At the DFT-PBEsol level, rhombohedral LaAlO₃ [No. 167] shows a min. optical phonon freq. at Γ (imag. as negative) of 25.85 cm-1, a mean κ_lat (T = 300 K) of 7.833 W/mK, a 300 K lattice thermal conductivity (LTC) transverse to the c axis of 7.146 W/mK, a lattice contribution to the c-axis thermal conductivity at room temperature of 9.207 W/mK and an isotropic average of the lattice thermal conductivity tensor at room temperature in the absence of isotopic disorder of 7.840 W/mK. In experiments on it, the thermal conductivity is 9 W/(m K) (295 K) and the thermal conductivity is 0.32 W/(cm K) (single crystal, substrate at superconducting YBCO bolometer operating temperature).

At the DFT-PBEsol level, NaCl-type CaSe shows an atomic volume of 25.3 Å³/atom.

At the SevenNet-0 (machine-learned potential) level, CuBaAs [No. 187] shows a bulk elastic modulus of 49 GPa.

According to DFT-r2SCAN, wolframite InTaO4 [P2/c] (remark: without LO-TO splitting) has a top zone-centre optical mode of 821 cm-1. In the lab, InTaO4 (P2/c) shows a highest zone-centre phonon of 829 cm⁻¹ (powder, Raman scattering).

At the r²SCAN+rVV10 level, CsScTe2 [R-3m] shows a crystal density of 5.07 g/cm³ and a cohesion energy of 3.98 eV atom⁻¹.

According to VASP (PBE+U), the Sr defect in Ga₂₀In₁₆N₃₆ (layer thickness 5 nm) has a defect level (VBM = 0) of 0.7507 eV, an e⁻ capture barrier of 0.219 eV and a log10(τ_SRH) of -7.25 s.

According to DFT-r2SCAN, NaHS [No. 11] has a crystal density of 1.83 g/cm³, an energy above the convex hull of competing phases of -90 meV per atom and a cohesion energy of 2.93 eV atom⁻¹. In experiments on NaHS (R-3m), the density is 1.79 g/cm³ (given as specific gravity).

At the DFT-r2SCAN level, Rb₂CuTaSe₄ [No. 70] shows an atomic volume of 31.6 Å³/atom. Experimentally, it has a volume of 31.01 Å³/atom (diffraction).

According to HSE06@PBE, a 2D slab of BiSbSTe₂ (+1.5% biaxial strain in its plane) has a calculated energy band gap of 1.15 eV.

According to DFT-r2SCAN, SrAg2Br4 [I4/mmm] has a crystal density of 5.04 g/cm³ and an energy above the convex hull of competing phases of 49 meV per atom.

According to DFT-PBE, Mn3Fe3BP2 [P-62m] has a net magnetic moment μ of 1.34 Bohr magnetons per atom.

According to DFT-PBE, a (11-20)-oriented CoAg surface [No. 187] (4.1 Å film) has an electronic density of states near the Fermi level (within about 0.2 eV) of 0.983 states/eV per atom, a spin polarisation near the Fermi level of -62.45 % and a maximum site-projected spin moment of 1.926 μB.

According to PET-OMat-S (machine-learned potential), sphalerite (ZnS) (at 7.5 GPa) has an atomic volume of 18.5 Å³/atom. In the lab, ZnS (F-43m) at ambient pressure shows a volume of 19.78 Å³/atom (diffraction).

According to DFT-r2SCAN, Ir5Cu3 [P-6m2] has a shear modulus G of 136 GPa and a Young's modulus (Y) of 350 GPa.

According to PBEsol+DMFT at 600 K with a fixed double counting, Ti₄CoC₃ [No. 194] (double counting: fixed, kelvin: 600) has a minimum of the magnetic-ion character at the VBM and at the CBM (DMFT, 0 if gapless or if the gap is set by a wide band) of 0.0 %.

According to DFT-HSE06, In₂TeSe [No. 160] has a calculated minimum direct band gap of 0.93 eV.

According to DFT-r2SCAN, Ag₂CuAsS₄ [No. 31] has an optical dielectric constant calculated with r2SCAN of 9.43.

According to r²SCAN+rVV10, AgGaCl₅ [No. 82] has a calculated energy band gap of 0.00 eV.

According to HSE06, intrinsic part, bands filled at 300 K, PbBiAs [No. 156] has an intrinsic spin Hall conductivity calculated with HSE06 of 792 ħ/e S/cm and a SHC for spin along the spin-current direction (HSE06) of 174 ħ/e S/cm.

According to Tersoff (force field), GeSi3 [P-4m2] (+1.2% biaxial strain in the (110) plane) has an atomic volume of 20.9 Å³/atom.

At the DFT-PBEsol level, L10 PtZn shows a lattice constant a of 2.836 angstrom, a c lattice constant of 3.470 angstrom, a crystal density of 15.50 g/cm³ and an average nearest-neighbor distance of 2.652 angstrom. Experimentally, PtZn (P4/mmm) has a = 2.864, c = 3.51 Å (diffraction).

According to HSE06@PBE, the (100) surface of HfZrO4 [I-4m2] (8.0 Å film) has a calculated Eg^dir of 6.243 eV.

At the DFT-PBEsol level, MgAl [No. 227] (on the lattice of LiAl) (remark: doubtful) shows a ⟨vF⟩ of 10.18 10⁵ m/s.

According to r²SCAN+rVV10, Cu2ZnO3 [F222] has a maximum on-site magnetic moment of 0.61 μB, a net magnetization of 0.00 T and a min(E_non-FM) − EFM of -26 meV per magnetic atom.

According to DFT-r2SCAN, Fe₃RhPd₂ [No. 25] has a crystal density of 9.80 g/cm³, an energy above the convex hull of competing phases of 62 meV per atom, a cohesion energy of 4.72 eV atom⁻¹ and a DOS at EF of 0.56 per eV per atom.

At the DFT-PBE level, trigonal Mg₃Sb₂ shows a calculated minimum direct band gap of 1.02 eV.

At the PET-OMAD-S+D3(BJ) (machine-learned potential) level, a 2D slab of BiInSeTe₂ (two layers, turned 180°, Te over In) shows an adhesion energy between the two layers of 0.691 J/m².

At the DFT-r2SCAN level, La2CdSnO6 [P21/c] shows a bulk elastic modulus of 149 GPa.

According to an optimally tuned hybrid (PBE-based, with a spin-orbit correction), BaPb₂Cl₆ [No. 189] has a calculated Eg^dir − Eg (optimally tuned hybrid) of 0.16 eV.

According to r²SCAN+rVV10, rhombohedral ZnIn2S4 [R3m] has a shear modulus G of 21 GPa and a Young's modulus (Y) of 55 GPa.

According to DFT-r2SCAN, ScPtSn [No. 189] has a crystal density of 10.17 g/cm³, a cohesion energy of 5.39 eV atom⁻¹ and a DOS at EF of 0.32 per eV per atom.

According to r²SCAN, of the electrons alone, at long wavelengths, CsSbS₂ [No. 15] has an optical birefringence of 0.724.